{"compound": "orthorhombic Ba₂RhCu", "space_group": "#38", "method": "r2SCAN", "formation energy relative to the convex hull [meV/atom]": 56, "cohesive energy (E_coh) [eV atom⁻¹]": 3.50, "DOS at the Fermi level [per eV per atom]": 0.24, "band-structure Sommerfeld coefficient γ_band [mJ/(mol K²)]": 2.32, "theoretical density [g/cm^3]": 6.09}
{"compound": "Ni15AlSb4", "space_group": "P4/mmm", "method": "r2SCAN", "formation energy relative to the convex hull [meV/atom]": 28, "cohesive energy (E_coh) [eV atom⁻¹]": 4.34, "DOS at the Fermi level [per eV per atom]": 0.65, "band-structure Sommerfeld coefficient γ_band [mJ/(mol K²)]": 30.6, "theoretical density [g/cm^3]": 9.46, "formation energy E_f calculated with spin–orbit coupling (SOC) [eV atom⁻¹]": -0.156}
{"compound": "CaYNi", "space_group": "C2/m", "method": "r2SCAN", "formation energy relative to the convex hull [meV/atom]": 87, "cohesive energy (E_coh) [eV atom⁻¹]": 3.78, "DOS at the Fermi level [per eV per atom]": 0.79, "band-structure Sommerfeld coefficient γ_band [mJ/(mol K²)]": 5.61, "theoretical density [g/cm^3]": 3.84}
{"compound": "rhombohedral NiPt", "space_group": "#166", "observed": "NiPt (P4/mmm): formation enthalpy = -19 kJ/mol (298 K, calorimetry); Pt0.5Ni0.5 (alloy, disordered fcc, Fm-3m): Sommerfeld coefficient = 12.81 mJ/(mol K²) (polycrystal, disordered, low-temperature specific heat)", "method": "r2SCAN", "formation energy relative to the convex hull [meV/atom]": 20, "cohesive energy (E_coh) [eV atom⁻¹]": 5.28, "DOS at the Fermi level [per eV per atom]": 0.61, "band-structure Sommerfeld coefficient γ_band [mJ/(mol K²)]": 2.88, "theoretical density [g/cm^3]": 15.74, "formation energy E_f calculated with spin–orbit coupling (SOC) [eV atom⁻¹]": -0.105}
{"compound": "orthorhombic La₆Ag₂In", "space_group": "#71", "method": "r2SCAN", "formation energy relative to the convex hull [meV/atom]": 53, "cohesive energy (E_coh) [eV atom⁻¹]": 3.77, "DOS at the Fermi level [per eV per atom]": 1.24, "band-structure Sommerfeld coefficient γ_band [mJ/(mol K²)]": 26.19, "theoretical density [g/cm^3]": 6.60}
{"compound": "trigonal Ti₆Al₂N", "space_group": "#164", "method": "r2SCAN", "formation energy relative to the convex hull [meV/atom]": 8, "cohesive energy (E_coh) [eV atom⁻¹]": 5.18, "DOS at the Fermi level [per eV per atom]": 0.39, "band-structure Sommerfeld coefficient γ_band [mJ/(mol K²)]": 8.37, "theoretical density [g/cm^3]": 4.33}
{"compound": "tetragonal Y₂CrAgC", "space_group": "#123", "method": "r2SCAN", "formation energy relative to the convex hull [meV/atom]": 14, "cohesive energy (E_coh) [eV atom⁻¹]": 4.75, "DOS at the Fermi level [per eV per atom]": 0.36, "band-structure Sommerfeld coefficient γ_band [mJ/(mol K²)]": 4.20, "theoretical density [g/cm^3]": 5.92}
{"compound": "NiPdB", "space_group": "P21/m", "method": "r2SCAN", "formation energy relative to the convex hull [meV/atom]": 83, "cohesive energy (E_coh) [eV atom⁻¹]": 5.18, "DOS at the Fermi level [per eV per atom]": 0.45, "band-structure Sommerfeld coefficient γ_band [mJ/(mol K²)]": 3.18, "theoretical density [g/cm^3]": 9.27}